Simulation summary

Crystal	Space group	System	measured	Theory	Remark	Result
titanium vanadium oxide (Ti₂VO₅)	C2/c	(112̄)-oriented surface	-	DFT (r2SCAN)	-	surface energy 1.38 J/m²
Ba3Pd2Sn4	C2/m	-	-	DFT (r2SCAN)	-	permittivity at 633 nm (ε1) 0.68; permittivity at 633 nm (ε2) 8.9
iron manganese silicide (Fe₂MnSi)	Fm3̄m	-	-	DFT (r2SCAN)	-	density 7.49 g/cm³; energy above competing phases 85 meV/atom; cohesive energy 4.49 eV/atom; states at Fermi level 0.58 per eV per atom
tetragonal YSi₂ (001)/orthorhombic Zn₂SnO₄ (001) [spinel (100)] stack	-	-	-	r2SCAN+rVV10	this method failed a lab check: work of separation	work of separation 1.77 J/m²
amorphous Zn18Ge5Te77 oxide	-	-	-	r2SCAN+rVV10	a learned potential made the glass	electronic dielectric constant 4.38; static dielectric constant 20.3
Pb4Bi2Te7	R-3m	-	-	r2SCAN+rVV10	-	energy of formation -0.40 eV per atom
La-Ru-Co compound La₂Ru₃Co	R3̄m	-	-	DFT-PBEsol	-	lattice constant a 5.300 Å; lattice constant c 13.04 Å; density 10.05 g/cm³; mean distance to the nearest neighbour 2.803 Å
ZrGeO4	I41/amd	+0.5% biaxial strain in the (001) plane	unstrained ZrGeO4 (I41/a): volume 10.41 Å³/atom (diffraction)	optPBE-vdW	-	volume 12.2 Å³ per atom
molybdenum arsenide (Mo₅As₄)	I4/m	-	-	DFT (r2SCAN)	-	calculated band gap 0.00 eV
lanthanum palladium silicide (LaPdSi)	P6₃/mmc	-	-	DFT (r2SCAN)	metallic, and in good metals electrons carry most of the heat	electronic thermal conductivity by Wiedemann Franz at 300 K (PBEsol) 13 W/(m K); bulk over shear modulus 2.98; longitudinal sound speed 4.55 km/s; transverse sound speed 2.19 km/s; mean sound speed 2.47 km/s; Debye temperature 260 K; minimum lattice thermal conductivity 0.62 W/(m K)
cesium chromium sulfide (CsCr₅S₈)	C2/m	-	-	r2SCAN and HSE06	-	static permittivity 11.7
double perovskite Ca₂CrOsO₆	-	-	-	DFT (r2SCAN)	-	bulk modulus 189 GPa